PdNiGa (space group P4/nmm) | DFT (r2SCAN) | electrical resistivity at 300 K: 10.2 μΩ-cm
Hf3Ge2 (space group P4/mbm) | PBEsol+SOC | electrical resistivity at 300 K: 41.0 μΩ-cm [measured: resistivity 110 μΩ cm (polycrystal, 293 K, four-probe)]
MgLa2 (space group C2/c) | DFT-PBEsol | electrical resistivity at 300 K: 119.9 μΩ-cm
HfSb2 (space group I4/mmm) | DFT-PBEsol | electrical resistivity at 300 K: 13.1 μΩ-cm
Ag6InSn (space group P-6m2) | DFT-PBEsol | electrical resistivity at 300 K: 7.8 μΩ-cm
TaMoN (space group P4/nmm) | DFT (r2SCAN) | electrical resistivity at 300 K: 12.4 μΩ-cm
BaIrGa2 (space group R-3m) | DFT (r2SCAN) | electrical resistivity at 300 K: 36.9 μΩ-cm
double perovskite Ba2MnReO6 | DFT-PBEsol | electrical resistivity at 300 K: 100.0 μΩ-cm
SrFeNiAs2 (space group I-4m2) | DFT-PBEsol | electrical resistivity at 300 K: 77.0 μΩ-cm
LuAgSn (space group P-62m) | PBEsol+SOC | electrical resistivity at 300 K: 37.0 μΩ-cm
Ho3Pd4Ge4 (space group Immm) | DFT (r2SCAN) | electrical resistivity at 300 K: 74.0 μΩ-cm
TmNiGe3 (space group Cmmm) | DFT (r2SCAN) | electrical resistivity at 300 K: 30.0 μΩ-cm
BaCuGe (space group P-6m2) | DFT (r2SCAN) | electrical resistivity at 300 K: 35.7 μΩ-cm
VTaCN (space group P31m) | DFT-PBEsol | electrical resistivity at 300 K: 64.6 μΩ-cm
BaCdAgGe2 (space group I-4m2) | DFT (r2SCAN) | electrical resistivity at 300 K: 20.8 μΩ-cm
PrSi (space group Pnma) | DFT (r2SCAN) | electrical resistivity at 300 K: 48.0 μΩ-cm [measured: resistivity 102 μΩ cm (293 K)]